{"formula": "NbV2", "sg": "P63/mmc", "xc": "r2SCAN", "computed band gap [eV]": 0.0}
{"formula": "hexagonal MnNiSi", "xc": "PBEsol", "computed band gap [eV]": 0.0}
{"formula": "AsCdRb", "sg": "P4/nmm", "xc": "HSE06", "computed band gap [eV]": 0.8}
{"formula": "BaI2", "sg": "Fm-3m", "xc": "HSE06", "computed band gap [eV]": 4.5}
{"formula": "Bi3Li2Rh4", "sg": "P63/mcm", "xc": "r²SCAN+rVV10", "computed band gap [eV]": 0.0}
{"formula": "Cs3Cu3Se4", "sg": "Immm", "case": "spin-unpolarized", "xc": "r2SCAN", "computed band gap [eV]": 0.0}
{"formula": "CuBC4N4", "sg": "P-43m", "xc": "PBE", "computed band gap [eV]": 3.2}
{"formula": "CoFePt2Ni4", "sg": "Pmmm", "case": "-0.8% biaxial strain in the (001) plane", "xc": "PBE", "computed band gap [eV]": 0.0}
{"formula": "CdF2", "sg": "P42/mnm", "xc": "GW (G₀W₀@PBE)", "computed band gap [eV]": 5.6, "observed": "CdF2 (cubic fluorite, Fm-3m): band gap 8.0 eV"}
{"formula": "CsI6RbSn2", "sg": "Pm", "xc": "HSEsol", "computed band gap [eV]": 2.6, "observed": "Cs0.5Rb0.5SnI3 (alloy, Pnma): band gap 1.5 eV (film, photoluminescence peak)"}
{"formula": "cubic Br6Rb2Te", "xc": "PBEsol", "computed band gap [eV]": 1.8, "observed": "optical gap 2.0 eV (300 K, diffuse reflectance)"}
{"formula": "TaN", "sg": "P63mc", "xc": "PBE", "computed band gap [eV]": 0.0, "observed": "TaN (ε, hexagonal B35): band gap 0 eV (a metal, no gap)"}
{"formula": "C2GeSi3", "sg": "Imm2", "case": "(100) facet, film 8.0 angstroms in thickness", "xc": "PBEsol", "computed band gap [eV]": 0.2}
{"formula": "RbLa(O2)2", "sg": "I4/mcm", "case": "no spin", "xc": "HSE06", "computed band gap [eV]": 5.1}
{"formula": "GaO6SbSr2", "sg": "Fm-3m", "xc": "HSE06", "computed band gap [eV]": 2.9, "observed": "GaO6SbSr2 (I4/m): band gap 3.52 eV (powder, 295 K, diffuse reflectance)"}
{"formula": "Ge5N8Si", "sg": "F-43m", "case": "uniaxial strain ∥ [001]: +0.5%", "xc": "LDA", "computed band gap [eV]": 1.7}
{"formula": "LiPSi", "sg": "Imm2", "xc": "HSEsol", "computed band gap [eV]": 0.7}
{"formula": "Pt2Si", "sg": "I4/mmm", "case": "at 2 GPa", "xc": "PBEsol", "computed band gap [eV]": 0.0}
{"formula": "GaN6Sc2Y3", "sg": "P4mm", "case": "at the lattice parameters of Sc2In3GaN6", "xc": "revPBE", "remark": "doubtful: the gap is so narrow that the bands may be crossed or inverted", "computed band gap [eV]": 0.1}
{"formula": "Cs2I6Ni", "sg": "I4/mmm", "xc": "HSE06", "computed band gap [eV]": 0.9}
{"formula": "Cl4Hf3N2Ti", "sg": "Pm", "xc": "r²SCAN+rVV10", "computed band gap [eV]": 0.0}
{"formula": "CdSeO4", "sg": "Pmn21", "xc": "DD-r²SCANH with spin-orbit coupling", "computed band gap [eV]": 5.9}
{"formula": "Li3S4Sb", "sg": "P-43m", "xc": "HSE06", "computed band gap [eV]": 2.4}
{"formula": "O6Pb2SbSc", "sg": "P312", "xc": "HSE06", "computed band gap [eV]": 4.2}
{"formula": "antifluorite Rb2S", "sg": "Fm-3m", "case": "at 4 GPa", "xc": "GW (G₀W₀@PBEsol)", "computed band gap [eV]": 3.9}
{"formula": "LiGaSe2", "sg": "Pna21", "xc": "DD-r²SCANH with spin-orbit coupling", "computed band gap [eV]": 3.8, "observed": "band gap 3.13 eV (295 K, optical transmittance)"}
{"formula": "Ca2Pt2Be", "sg": "Immm", "xc": "r2SCAN", "computed band gap [eV]": 0.0}
{"formula": "AsFe2KSe", "sg": "Amm2", "xc": "HSE06", "computed band gap [eV]": 1.8}
{"formula": "RuSb", "sg": "Pnma", "xc": "r2SCAN", "computed band gap [eV]": 0.0, "observed": "band gap 0 eV (a metal, no gap)"}
{"formula": "O4SiSn", "sg": "F-43m", "xc": "HSE06", "computed band gap [eV]": 4.9}
{"formula": "Cl2MoO2", "sg": "Fmm2", "xc": "r²SCAN+rVV10", "computed band gap [eV]": 2.5}
{"formula": "Br2Hg", "sg": "Cmc21", "xc": "HSE06", "computed band gap [eV]": 3.5, "observed": "band gap 3.6 eV (diffuse reflectance)"}